Calculated properties

| Crystal | Symmetry | System | Method | Remark | Result | experimental value |
|---|---|---|---|---|---|---|
| monoclinic CaZnP2O7 | No. 5 | - | r²SCAN | - | E_f -2.6 eV per atom | - |
| B19 WIr | Pmma | - | r²SCAN | - | ρ(300 K) 12 μΩ-cm | - |
| indium-doped silicon grown at 1050 °C with a dopant concentration of 10^17.15 cm⁻³ | - | - | HSE (25% exact exchange in Si, 33% in Ge) defect energies with mass action | - | log10 hole carrier concentration (cm-3) 16.80 | - |
| BaSrCd2 | Fm-3m | wavelength: 633, thickness: 10 | GGA-PBE | - | chroma √(a*² + b*²) 16; solar absorptance αs (flat surface) 34 %; luminous transmittance in daylight (10 nm film) 41 %; hyperbolic bandwidth 0.00 eV; polarization-dependent reflectance difference (633 nm) 0 points | - |
| cubic Cu4OS | No. 215 | - | PBE+U | - | hole effective mass (harmonic mean over directions) 0.508 m0 | - |
| rhombohedral MgNiTc2O6 | No. 146 | - | HSE | - | HSE06 band gap 3.32 eV | - |
| tetragonal SrPd2As2 | No. 139 | - | anisotropic Eliashberg theory in PBEsol | - | critical temperature within the anisotropic Migdal–Eliashberg formalism 2.0 K | superconducting temperature 0.92 K (ThCr2Si2 type, collapsed tetragonal) |
| Y2S3 | Fddd | - | r2SCAN+rVV10 | - | calculated density 3.54 g/cm^3; cohesive energy per atom 5.98 eV per atom | Y2S3 (P21/m): cohesive energy 5.91 eV per atom (heats of formation); Y2S3 (monoclinic, P21/m): density 3.87 g/cm³ (theoretical density) |
| NaN3 | R-3m | at 10 GPa | DFT-LDA | - | electron effective mass m* 1.31 m0 | - |
| rhombohedral Nb2MnCoSb2 | No. 160 | uniaxially strained by -3% along [11-20] | SevenNet-0 (machine-learned potential) | - | average volume per atom 18 Å^3/atom | - |
| SrCaSbI | P4/mmm | (110) surface, 16.5 Å film | PBE+D3(BJ) | - | surface EA 3.2 eV | - |
| tetragonal ScTaGeH | No. 139 | - | GGA-PBEsol | - | calculated VBM–CBM gap 0.0 eV | - |
| CrB-type calcium monosilicide | - | - | PET-OMAD-S (machine-learned potential) | without LO-TO splitting | ω_max(Γ) 381 1/cm | CaSi (Cmcm): highest zone-centre phonon 355.9 cm⁻¹ (film, micro-Raman at room temperature) |
| trigonal NbTa2O6 | No. 164 | (0001) in-plane biaxial strain of -1.2% | GGA-PBE | - | lowest optical phonon frequency at Γ (imaginary shown as negative) -268.0 1/cm | - |
| rhombohedral cadmium cyanamide (CdCN2) | No. 166 | - | DFT-LDA | without LO-TO splitting | ω_max(Γ) 2082 1/cm | - |
| wurtzite BeO | P63mc | -1% biaxial strain in the (0001) plane | GGA-PBE | - | total energy per atom referenced to zero strain 2.637 meV atom⁻¹; mean biaxial stress (tension positive) -5.396 GPa | - |
| tetragonal BaPtSn2Sb | No. 107 | - | r²SCAN | - | calculated density 8.38 g/cm^3; energy relative to the most stable decomposition products 2 meV atom⁻¹; cohesive energy per atom 4.12 eV per atom; Fermi-level density of states 0.21 per eV per atom | - |
| orthorhombic FeCoNi | No. 26 | SL with (m, n) = (2, 2) | GGA-PBE | - | average distance between Ni and its 12 nearest neighbours 2.504 Å | - |
| rhombohedral chromium(III) chloride | - | - | r2SCAN+rVV10 | the magnetic order is undecided | maximum on-site magnetic moment 2.70 μB; net magnetization 0.40 T; ferromagnetic stabilization energy relative to the lowest competing magnetic order 0.0 meV per magnetic atom | ordered moment 2.86 μB (for Cr, at 5.5 K, by neutron diffraction, on a single crystal), saturation magnetisation 0.39 T (BiI3 type) |
| trigonal Mg2H2O3 | No. 164 | 2D sheet, 1L nanosheet | CHGNet 0.3.0+D3(BJ) (machine-learned potential) | - | energy of cleavage 0.3 J m⁻² | - |
| SmBO3 | P-1 | - | GGA-PBE | 4f moments left out | total magnetic moment per atom 0.0 μ_B/atom | - |
| CuAu-ordered Ga2PAs | P-4m2 | +2.25% biaxial strain in the (001) plane, other dimensions held | GGA-PBEsol | - | total energy per atom referenced to zero strain 10.18 meV atom⁻¹; mean biaxial stress (tension positive) 3.567 GPa | - |
| tetragonal ZrMn2Si2 | No. 139 | - | GGA-PBE | - | total magnetic moment per atom 0.8 μ_B/atom | - |
| fcc Ir | Fm-3m | at 12 GPa | GGA-PBEsol | - | average volume per atom 14 Å^3/atom | Ir (Fm-3m) at ambient pressure: volume 14.15 Å³/atom (diffraction) |